Task: estimate the r2SCAN+rVV10 result for Pbam PbZrO$_3$(001)/P4mm BaTiO$_3$(100).
Answer: work of separation 2.49 J/m², shortest nearest-neighbor distance across the interface 1.97 Å and interface dipole Δ -0.67 eV

In the lab, Cl (Cmce) at ambient pressure shows a highest zone-centre phonon of 539 cm⁻¹ (Raman spectroscopy).
Task: estimate the rev-vdW-DF2 result for Cl (Cmce, No. 64) (under 1.5 GPa pressure) (remark: without LO-TO splitting).
Answer: top zone-centre optical mode 446 1/cm

When FeBr2 (P-3m1) is measured, the ordered moment is 3.9 μB (for Fe).
Q: What does HSE06 give for FeBr$_2$ (C2/m, No. 12)?
A: The largest sphere-integrated Fe moment magnitude is 3.65 Bohr magnetons.

Q: What does r2SCAN give for CrFe$_2$CoP$_2$ (Pmc2$_1$, No. 26)?
A: The E$_{form}$ is -0.43 eV atom⁻¹.

Task: estimate the r2SCAN result for LiTiO(AsO$_4$) (Pnma, No. 62).
Answer: atomic volume 11.5 Å^3/atom

Task: estimate the r2SCAN+rVV10 result for Rb$_2$LiCuCl$_4$ (Fddd, No. 70).
Answer: VB1–VB2 splitting 0.00 eV

Q: What does r2SCAN+rVV10 give for Pt2Te3 (R-3m)?
A: The elastic shear modulus is 36.3 GPa, the Young's modulus is 91.6 GPa, the Poisson ratio is 0.26, the ρ is 10.7 g cm⁻³, the bulk modulus under hydrostatic loading is 53.4 GPa and the universal anisotropy index A^U is 2.2.

Task: estimate the r2SCAN+rVV10 result for amorphous Hf75Ti25 oxide (remark: a learned potential made the glass).
Answer: harmonic specific heat at 100 K 0.128 J/(g K), harmonic specific heat at 150 K 0.194 J/(g K), harmonic specific heat at 200 K 0.246 J/(g K), harmonic specific heat at 250 K 0.286 J/(g K), harmonic specific heat at 300 K 0.315 J/(g K) and harmonic specific heat at 400 K 0.352 J/(g K)